crystal  space group  case  theory  remark  result  experiment
ZnSeO3  P21/c  at 300 K  DFT (r2SCAN)  -  median phonon mean free path for heat conduction 26 nm; median v$_g$ of heat-carrying phonons 2.1 km s⁻¹; median heat-carrier lifetime 10 ps  -
half-Heusler TiPtGe  -  ε$_{biax}$ = -1.2% in the (110) plane  hybrid DFT (HSE06)  doubtful: the result may have an error that comes from the set-up or the analysis  electron band mass 0.81 m_0  -
Sc$_3$Sn  P6$_3$/mmc, no. 194  -  hybrid DFT (HSE06)  -  volume 22.9 Å³ per atom  -
FeRu$_3$Si$_2$  P4/mmm, no. 123  -  DFT (r2SCAN)  -  formation energy -0.47 eV atom⁻¹  -
KAgTcBr$_6$  P$\bar{3}$1c, no. 163  -  r2SCAN+rVV10  -  electric field gradient (EFG) V$_{zz}$ at potassium nuclei -0.25 ×10²¹ V/m²; EFG asymmetry parameter η at the K site 0.04; modulus of the potassium nuclear quadrupole coupling e²Qq/h 0.360 MHz; highest NQR transition frequency for K 0.180 MHz; electric field gradient (EFG) V$_{zz}$ at silver nuclei 1.75 ×10²¹ V/m²; EFG asymmetry parameter η at the Ag site 0.00  -
rock salt CdO  -  -  rMS-RPBEl  -  near-Fermi-level density of states (DOS, window half-width ≈ 0.4 eV) 0.296 states/eV per atom  -
Sr0.5Ca0.5TiO3/KNbO3 on YScO3(001)  -  -  a dielectric-dependent hybrid + SOC  -  valence band discontinuity ΔE$_v$ (positive if higher in the first layer) 0.114 eV; calculated bandgap of the first layer 3.620 eV; calculated bandgap of the second layer 2.945 eV  -
Pd$_2$AsSe  P2$_1$/c, no. 14  -  DFT (r2SCAN)  -  Pd 4d partial density of states at the Fermi level per eV per Pd atom 0.36; As 4s partial density of states at the Fermi level per eV per As atom 0.089; As 4p partial density of states at the Fermi level per eV per As atom 0.45; Se 4p partial density of states at the Fermi level per eV per Se atom 0.49  -
La$_4$SiO$_8$  Pnma, no. 62  at T = 600 K  DFT (r2SCAN)  -  median phonon mean free path for heat conduction 5.8 nm; median v$_g$ of heat-carrying phonons 2.3 km s⁻¹; median heat-carrier lifetime 2.3 ps  -
BiSb3Te6  R3m  -  r2SCAN+rVV10  -  ∂E$_g$/∂p -142 meV/GPa; calculated hydrostatic deformation potential of the gap (dE_g/dlnV) 3.96 eV; calculated derivative of the smallest direct gap with respect to ln V 3.96 eV; bulk modulus 27.9 GPa  BiSb3Te6 (alloy, R-3m): bulk modulus 39 GPa (ultrasonic pulse-echo)
AgTi₄N₂  Cmcm, #63  -  DFT (r2SCAN)  -  shear modulus of elasticity 103 GPa; modulus of elasticity in tension 261 GPa  -
NbS$_4$I  C2/c, no. 15  -  r2SCAN+rVV10  -  unscreened plasma energy of the conduction electrons 2.03 eV; smallest eigenvalue of the unscreened plasma frequency tensor 0.17 eV; position of the lowest plasmon resonance 20.35 eV; solar absorptivity of the opaque material 66 %; luminous transmittance T$_{lum}$ for a 10 nm thin film 80 %; hyperbolic bandwidth 1.45 eV  -
NbNi  Pmma, no. 51  -  DFT (r2SCAN)  -  longest center-to-vertex distance in the Ni coordination polyhedron 2.858 Å  -
PdNi$_2$Ga  P4/mmm, no. 123  -  HISS  doubtful: the cell isn't fully relaxed  net magnetic moment μ 0.50 Bohr magnetons per atom  -
CaCrNpO$_6$  P$\bar{3}$1c, no. 163  -  r2SCAN+U  -  Cr 3d PDOS per atom integrated over occupied states 4.1; occupied Cr 3d band centre relative to the VBM -2.44 eV; Np 6d PDOS per atom integrated over occupied states 1.7; occupied Np 6d band centre relative to the VBM -4.67 eV; Np 5f PDOS per atom integrated over occupied states 3.5; occupied Np 5f band centre relative to the VBM -3.02 eV  -
Y3InO6  R-3  Y on In's site, site 3b at 0 0 0.5, in the growth that favours it most  r2SCAN with HSE06 band edges  further charges may be stable; Its formation energy is below zero at every Fermi level, so either the crystal takes up this defect in bulk, or a competing phase that would limit it isn't listed  defect formation energy at mid-gap -0.12 eV  -